Computed values

| formula | symmetry | case | experiment | method | average volume per atom [Å³/atom] |
|---|---|---|---|---|---|
| Sr2AuIn3 | Fmmm | - | - | r2SCAN | 29 |
| AuKSe2 | #127 | (100) biaxial strain, ε = -3% | unstrained AuKSe2 (P4/mbm): volume = 27.16 Å³/atom (diffraction) | r²SCAN+D3(BJ) | 26 |
| GaTaAs | #129 | - | - | PBEsol | 17 |
| GaInAg2SSe3 | #1 | - | - | r2SCAN | 25 |
| AlW2C | #194 | - | - | AM05 | 13 |
| SnNb(PO4)3 | R3c | - | - | r2SCAN | 14 |
| Ga3Cu5 | #63 | - | - | r2SCAN | 13 |
| VTi3Se6 | #148 | - | - | r2SCAN | 21 |
| RuNa4O4 | #2 | - | - | r2SCAN | 14 |
| CuAlTe2 | I-42d | - | - | HSE06+D3 | 26 |
| NaBiTe2 | R-3m | - | - | r2SCAN | 33 |
| Bi2MnBa3O9 | #164 | - | - | PBEsol | 15 |